First-principles data

## Bi2CmO4Br (space group P4/mmm)
r2SCAN results
formation enthalpy: -2.06 eV per atom

## BiTeCl (space group P6$_{3}$mc, No. 186)
r2SCAN and r2SCAN+rVV10 results
largest linear electro-optic coefficient: 6.20 pm/V
maximum electro-optic figure of merit n³r: 122 pm/V
largest n³r divided by the dielectric constant along the field: 6.81 pm/V

## La$_{2}$IrAg (space group P4/mmm, No. 123)
r2SCAN+D3(BJ)+SOC results
density of states N(E) averaged over approximately E$_{F}$ ± 0.2 eV: 0.695 states/eV per atom
Fermi velocity averaged over the Fermi surface: 5.623 10⁵ m/s

## GeO (space group Pca2$_{1}$, No. 29)
r2SCAN+rVV10 results
elastic constant C$_{44}$: 15.2 GPa
elastic constant C$_{55}$: 42.1 GPa
elastic constant C$_{66}$: 7.4 GPa

## In4NPAs2 (space group R3m), -2% uniaxial strain along [1-100]
LDA results
mean atomic volume: 23.4 Å³/atom

## CaY$_{2}$ZrO$_{6}$ (space group R3, No. 146)
SevenNet-0+D3(BJ) (machine-learned potential) results
mean atomic volume: 14.2 Å³/atom

## Ca$_{2}$FeAlPO$_{3}$ (space group P4/nmm, No. 129)
a symmetry test for piezoelectricity results
(e$_{31}$,f²/ε)_max: 0.0 GPa
hydrostatic charge constant (d$_{h}$): 0.0 pC/N
maximum shear piezoelectric coefficient: 0.0 pC/N
k²_max (thickness-shear mode): 0.0 %

## R-3m Pt2Te3(0001) on Fm-3m Cs2ZrCl6(110), fit 2
r2SCAN+rVV10 results
remark: this method failed a lab check: work of separation
work of separation: 0.156 J/m2

## CrN (space group Cmcm, No. 63)
r2SCAN results
incompressibility: 265 GPa
lab value: CrN (Pnma): bulk modulus 243 GPa (zero-pressure modulus from compression)

## Ca$_{2}$SnO$_{4}$ (space group Pbam, No. 55), XPS Ca 2p3/2 signal
HSE06 results
binding energy with respect to the top of the valence band: 342.19 eV

## ordered zinc-blende In$_{0.5}$Ga$_{0.5}$As, Cr$_{i}$ migration, q = +1, unpaired electrons: 5
RPA+ on r2SCAN's orbitals results
diffusion barrier in the (0 0 1) plane: 0.40 eV

## Ca$_{2}$Ga(CN$_{2}$)$_{2}$N (space group P3, No. 143)
r2SCAN results
computed E$_{g}$ (direct): 2.06 eV